PBEsol+DMFT run on Ru3Co2Ni2 (R-3m), (0001) surface, 14.3 Å film finished: γ = 44.898 mJ/(mol K²)
PBEsol+DMFT run on HfFeRhAl(110) (F-43m), t_film = 6.5 Å finished: γ = 18.276 mJ/(mol K²)
PBEsol+DMFT run on Co2CuAl (P4/mmm) finished: γ = 28.668 mJ/(mol K²)
PBEsol+DMFT run on NbO2 (R3m) finished: γ = 15.375 mJ/(mol K²)
PBEsol+DMFT run on D022 VPd3 (I4/mmm), strained +4.5% in shear between [100] and [001] finished: γ = 15.716 mJ/(mol K²)
PBEsol+DMFT run on Ni5SnSe2 (I4/mmm), sheet, 2 layers finished: γ = 15.648 mJ/(mol K²)
PBEsol+DMFT run on Y2Pd6Si (R-3m) finished: γ = 6.696 mJ/(mol K²)
PBEsol+DMFT run on pyrite-type ruthenium dioxide (RuO2) finished: γ = 9.126 mJ/(mol K²) [expt.: RuO2 (P42/mnm): Sommerfeld coefficient = 5.13 mJ/(mol K²) (from 1.1 to 10 K, from the heat capacity, on a single crystal)]
PBEsol+DMFT run on Mo2V2STe7 (P3m1) finished: γ = 47.75 mJ/(mol K²)
PBEsol+DMFT run on Ni5PbSi (P4/mmm), on the lattice of Ni5GeSi finished: γ = 3.787 mJ/(mol K²)
PBEsol+DMFT run on beta-MoB (Cmcm), +3.6% biaxial strain in the (100) plane finished: γ = 2.622 mJ/(mol K²) [expt.: unstrained MoB (phase not stated): Sommerfeld coefficient = 2.32 mJ/(mol K²)]
PBEsol+DMFT run on Pt5Ni4(100) (C2/m), t_film = 8.0 Å finished: γ = 93.24 mJ/(mol K²)
PBEsol+DMFT run on Ru2CO (I4_1/amd) finished: γ = 10.464 mJ/(mol K²)
PBEsol+DMFT run on BaNiSnGe2 (I4mm) finished: γ = 5.005 mJ/(mol K²)
PBEsol+DMFT run on V2TiSi2C5 (P3m1), +0.5% biaxial strain in the (0001) plane finished: γ = 12.73 mJ/(mol K²)
PBEsol+DMFT run on Zr2V3Al (R-3m) finished: γ = 32.562 mJ/(mol K²)
PBEsol+DMFT run on CrFeCoGa (F-43m), (110) surface, 4.0 Å film finished: γ = 21.692 mJ/(mol K²)
PBEsol+DMFT run on Fe3Al2Pb (P-3m1) finished: γ = 36.786 mJ/(mol K²)
PBEsol+DMFT run on WMo2O6 (P42/mnm), (100) surface, 9.8 Å film finished: γ = 10.944 mJ/(mol K²)
PBEsol+DMFT run on Co3Ag (P-6m2), (11-20) surface, 5.2 Å film finished: γ = 155.12 mJ/(mol K²)
PBEsol+DMFT run on ZrCoSi (Cmcm) finished: γ = 3.825 mJ/(mol K²)
PBEsol+DMFT run on Hf5TaFe4(110) (P4/mmm), t_film = 4.4 Å finished: γ = 40.54 mJ/(mol K²)
PBEsol+DMFT run on Ti6AgAl (P-6m2) finished: γ = 43.520 mJ/(mol K²)
PBEsol+DMFT run on Ti2Fe (I4/mmm), +0.5% (110) biaxial strain finished: γ = 11.229 mJ/(mol K²)
PBEsol+DMFT run on HfMo3C2N2 (C2/m) finished: γ = 4.648 mJ/(mol K²)
PBEsol+DMFT run on VRe2 (Fd-3m) finished: γ = 14.949 mJ/(mol K²)
PBEsol+DMFT run on dimanganese boride (Mn2B) (I4/mcm) finished: γ = 7.275 mJ/(mol K²) [expt.: Mn2B (phase not stated): Sommerfeld coefficient = 13.761 mJ/(mol K²)]
PBEsol+DMFT run on YCuO3 (R-3c), +0.8% (0001) biaxial strain finished: γ = 4.325 mJ/(mol K²)
PBEsol+DMFT run on Ir7Ni (Fm-3m), uniaxial ε_[110] = +3%, ε_⊥ = 0 finished: γ = 39.288 mJ/(mol K²)
PBEsol+DMFT run on Ta2NbCN2 (Cm) finished: γ = 6.114 mJ/(mol K²)
PBEsol+DMFT run on Li2NiO3(010) (C2/m), t_film = 8.4 Å finished: γ = 24.198 mJ/(mol K²)
PBEsol+DMFT run on WIrNi4 (F-43m), -1.5% (001) biaxial strain finished: γ = 24.216 mJ/(mol K²)